| crystal | symmetry | functional | remark | result | lab value |
|---|---|---|---|---|---|
| scandium boride (Sc9B) | P-6m2 | DFT (r2SCAN) | the magnetic order is undecided | largest atomic magnetic moment 0.46 μB; volume magnetization μ0M 0.29 T; magnitude of the spin polarisation of the Fermi-level density of states 15 %; energy by which FM order is favored over the best competing order 0.0 meV per magnetic atom | - |
| Ti4CrGe3 | P-31m | DFT (r2SCAN) | - | largest atomic magnetic moment 1.75 μB; volume magnetization μ0M 0.07 T; magnitude of the spin polarisation of the Fermi-level density of states 37 %; energy by which FM order is favored over the best competing order 38 meV per magnetic atom | - |
| CsTl3Mn2Sn2Te8 | P222 | r²SCAN+rVV10 | - | largest atomic magnetic moment 4.43 μB; volume magnetization μ0M 0.00 T; energy by which FM order is favored over the best competing order -16 meV per magnetic atom | - |
| cobalt manganese oxide (Co3Mn7O11) | P21 | r²SCAN+U | the magnetic order is undecided | largest atomic magnetic moment 4.03 μB; volume magnetization μ0M 0.14 T; energy by which FM order is favored over the best competing order -101 meV per magnetic atom | - |
| YFeSi | P4/nmm | r²SCAN+rVV10 | - | largest atomic magnetic moment 2.75 μB; volume magnetization μ0M 0.64 T; magnitude of the spin polarisation of the Fermi-level density of states 21 %; energy by which FM order is favored over the best competing order 6 meV per magnetic atom | - |
| cobalt ruthenium oxide (CoRuO4) | Cmmm | DFT (r2SCAN) | - | largest atomic magnetic moment 0.36 μB; volume magnetization μ0M 0.00 T; magnitude of the spin polarisation of the Fermi-level density of states 0.00 %; energy by which FM order is favored over the best competing order -14 meV per magnetic atom | - |
| dysprosium manganese palladium oxide (Dy2MnPdO6) | P21/c | r²SCAN+U | 4f moments left out | largest atomic magnetic moment 2.70 μB; volume magnetization μ0M 0.00 T; energy by which FM order is favored over the best competing order -1 meV per magnetic atom | - |
| manganese cobalt germanide (Mn3Co2Ge5) | C2/m | DFT (r2SCAN) | - | largest atomic magnetic moment 3.25 μB; volume magnetization μ0M 0.00 T; magnitude of the spin polarisation of the Fermi-level density of states 0.00 %; energy by which FM order is favored over the best competing order -17 meV per magnetic atom | - |
| aluminum chromium selenide (AlCr4Se8) | F-43m | DFT (r2SCAN) | - | largest atomic magnetic moment 2.85 μB; volume magnetization μ0M 0.45 T; magnitude of the spin polarisation of the Fermi-level density of states 100 %; energy by which FM order is favored over the best competing order 15 meV per magnetic atom | - |
| FeIn(BO3)2 | R-3 | r²SCAN+U | - | largest atomic magnetic moment 4.08 μB; volume magnetization μ0M 0.00 T; energy by which FM order is favored over the best competing order -7 meV per magnetic atom | - |
| strontium lanthanum copper oxide (SrLa2CuO5) | C2/m | DFT (r2SCAN) | - | largest atomic magnetic moment 0.54 μB; volume magnetization μ0M 0.00 T; energy by which FM order is favored over the best competing order -168 meV per magnetic atom | - |
| RuBO3 | R-3c | DFT (r2SCAN) | - | largest atomic magnetic moment 0.59 μB; volume magnetization μ0M 0.00 T; energy by which FM order is favored over the best competing order -11 meV per magnetic atom | - |
| Ba4Sn11RuO16 | P1 | HSEsol | - | largest atomic magnetic moment 1.17 μB; volume magnetization μ0M 0.00 T | - |
| MnFeB2 | Pmc21 | DFT (r2SCAN) | - | largest atomic magnetic moment 2.45 μB; volume magnetization μ0M 1.53 T; magnitude of the spin polarisation of the Fermi-level density of states 11 %; energy by which FM order is favored over the best competing order 56 meV per magnetic atom | MnFeB2 (alloy, Pnma): saturation moment per atom 0.6816 μB (magnetometry) |
| Ni2FeO3 | C2/c | r²SCAN+U | - | largest atomic magnetic moment 3.39 μB; volume magnetization μ0M 0.00 T; energy by which FM order is favored over the best competing order -78.2 meV per magnetic atom | - |
| pyrochlore Y2Mn2O7 | - | DFT (r2SCAN) | - | largest atomic magnetic moment 2.58 μB; volume magnetization μ0M 0.58 T; energy by which FM order is favored over the best competing order 1 meV per magnetic atom | saturation moment per atom 0.4818 μB (powder, 5 K, magnetization versus field) |